Volume: theory against experiment

H5IO6 (P21/c). Calculations give 8.91 Å³/atom with r2SCAN+rVV10. Measurements give 9.30 Å³/atom (diffraction).

C4H2N2O2STl2 (P21/c). Calculations give 13.73 Å³/atom with r2SCAN+rVV10. Measurements give 14.26 Å³/atom (300 K, diffraction).

K4SrU3O12 (Im-3m). Calculations give 16.3 Å³/atom with r2SCAN+rVV10, 16.48 Å³/atom with r2SCAN meta-GGA and 16.88 Å³/atom with DFT (PBE). Experiment gives 16.23 Å³/atom (diffraction).

BaEu6H2Si3B6O26 (P6mm). Calculations give 10.87 Å³/atom with r2SCAN meta-GGA. Experiment gives 10.87 Å³/atom (293 K, diffraction).

CsBa2SnS4Cl (P21/c). Calculations give 30.07 Å³/atom with DFT (PBEsol), 28.81 Å³/atom with DFT-LDA and 32.12 Å³/atom with DFT (PBE). In the lab it is 30.44 Å³/atom (153 K, diffraction).

Th2N2Te (I4/mmm). Calculations give 22.19 Å³/atom with r2SCAN meta-GGA, 21.28 Å³/atom with DFT (PBEsol) and 21.93 Å³/atom with HSE06 hybrid DFT. Measurements give 21.81 Å³/atom (diffraction).

SbAsO4 (P21/m). Calculations give 16.76 Å³/atom with DFT (PBE), 15.28 Å³/atom with r2SCAN meta-GGA and 14.98 Å³/atom with DFT (PBEsol). Measurements give 14.65 Å³/atom (diffraction).

K2Sb(SO4)F3 (P212121). Calculations give 16.33 Å³/atom with r2SCAN meta-GGA. Experiment gives 16.38 Å³/atom (diffraction).

Ce2Pd2Pb (P4/mbm). Calculations give 23.92 Å³/atom with PET-OMat-S (machine-learned potential), 22.59 Å³/atom with DFT (PBEsol) and 24.37 Å³/atom with r2SCAN meta-GGA. In the lab it is 24.20 Å³/atom (diffraction).

Na4NpO5 (I4/m). Calculations give 12.86 Å³/atom with r2SCAN meta-GGA, 13 Å³/atom with DFT (PBEsol) and 13.6 Å³/atom with DFT (PBE). In the lab it is 13.10 Å³/atom (298 K, diffraction).

Cu3Mo2O9 (Pnma). Calculations give 13.42 Å³/atom with r2SCAN+U+rVV10, 13.87 Å³/atom with r2SCAN+U and 13.85 Å³/atom with r2SCAN meta-GGA. In the lab it is 13.74 Å³/atom (diffraction).

Bi2CdO4 (I41/amd). Calculations give 17.7 Å³/atom with r2SCAN meta-GGA and 18.15 Å³/atom with HSE06 hybrid DFT. Experiment gives 17.49 Å³/atom (293 K, diffraction).